Simulation summary

LDA run on Ta2CrRuN2 [P4mm] finished: atomic volume = 11.1 Å³ per atom
r²SCAN+rVV10 run on PdVTe6 [P-1] finished: (ρλ)_max (worst transport axis) = 55.5 ×10⁻¹⁶ Ω m²
r²SCAN + spin-orbit coupling run on Zr3Co2Rh [Cmmm] finished: hardness parameter κ = 0.64, BH_max limit = 19 kJ/m³, spin magnetization μ₀M = 0.31 T
GGA-PBEsol run on CrGa2S4 [P-3m1] finished: magnetization M = 0.53 μB per atom
Boltzmann equation in PET-OMat, on a structure that the potential relaxed and DFT didn't run on BaCr2VO6 [Cmc2_1], temperature: 300 (remark: without scattering by spins) finished: average lattice thermal conductivity at 300 K from the Boltzmann transport equation with a machine-learned potential = 6.31 W m-1 K-1, phonon thermal conductivity in the direction of highest conductivity at 300 K from Boltzmann transport calculations with an ML potential = 8.62 W m-1 K-1, Boltzmann-transport lattice thermal conductivity κ_l along the poorest-conducting direction at 300 K from a machine-learned force field = 2.69 W m-1 K-1, lattice thermal conductivity anisotropy ratio κ_max/κ_min at 300 K (BTE, machine-learned potential) = 3.21, directionally averaged lattice thermal conductivity κ_L of the isotopically pure crystal at 300 K from the phonon BTE with an ML potential = 6.35 W m-1 K-1, κ_ph(300 K) along a from Boltzmann transport with a machine-learned force field = 8.62 W m-1 K-1
r²SCAN run on BaMgAu2In [I-4m2] finished: V_zz(Ba) = 5.14 ×10²¹ V/m², η of the EFG at Ba = 0.00, absolute value of the nuclear quadrupole coupling constant of barium = 29.4 MHz, highest-frequency Ba NQR line = 14.7 MHz, V_zz(Mg) = 0.34 ×10²¹ V/m², η of the EFG at Mg = 0.00
r²SCAN+U run on johannsenite (CaMnSi2O6) finished: incompressibility = 107 GPa [measured: bulk modulus 97.3 GPa (single crystal, high-pressure single-crystal X-ray diffraction)]
r²SCAN run on Rh2Pd3Pt3 [Immm] finished: Rh 4d partial density of states at the Fermi level per eV per Rh atom = 1.24, Pd 4d partial density of states at the Fermi level per eV per Pd atom = 0.79, Pt 5d partial density of states at the Fermi level per eV per Pt atom = 1.01
r²SCAN run on Ba2PdCu3Sn4 [P-4m2] finished: reflectivity (450 nm) = 40 %, reflectivity (550 nm) = 46 %, reflectivity (633 nm) = 62 %, reflectivity (650 nm) = 64 %
GGA-PBEsol run on LaIr3Pt2 [P6/mmm] finished: elastic stiffness constant C33 = 460.9 GPa, elastic stiffness constant C44 = 111.2 GPa, ν (Hill average) = 0.307, longitudinal acoustic velocity (polycrystalline average) = 4.642 km/s, transverse acoustic velocity v_T in polycrystalline form = 2.449 km/s, Debye characteristic temperature from elastic data = 312.7 K
r²SCAN run on Sr2CaTe3 [P-3m1] finished: calculated density = 4.598 g cm⁻³, mean nearest-neighbor separation = 3.284 Å, unit cell dimension a = 4.669 Å, c lattice constant = 11.44 Å, ⟨d⟩ from the Te site to its 6 NNs = 3.303 Å
r²SCAN+rVV10 with HSE06 band edges run on AgCdInSe3 [Cm], Y substitutional on Cd finished: donor level (0/+) above E_v = 0.73 eV, donor level (0/+) below E_c = 0.01 eV
r²SCAN run on Ti5S8(001) [C2/m], 2 S termination above 2 Ti finished: work function Φ = 5.64 eV
PET-OMat-S (machine-learned potential) run on MgGa2Se2STe [P1] finished: E_form = -0.73 eV atom⁻¹
r²SCAN with HSE06 band edges run on BaCu2GeS4 [P3_121], H interstitial defect (remark: further charges may be stable) finished: zero-phonon energy for electron capture at a centre of charge +1 = 1.30 eV, E_rel (e⁻ capture at q = +1) = 1.12 eV
r²SCAN+rVV10 run on KNa4GeAs3 [Pnma] finished: n-type DOS effective mass = 0.82 mₑ, effective density of states at the conduction band edge at 300 K = 1.9e+19 cm⁻³, energy separation between the two lowest conduction bands = 0.00 eV, m_h* = 1.4 mₑ, density-of-states mass m_d* for holes = 2.9 mₑ, N_V (300 K) = 1.2e+20 cm⁻³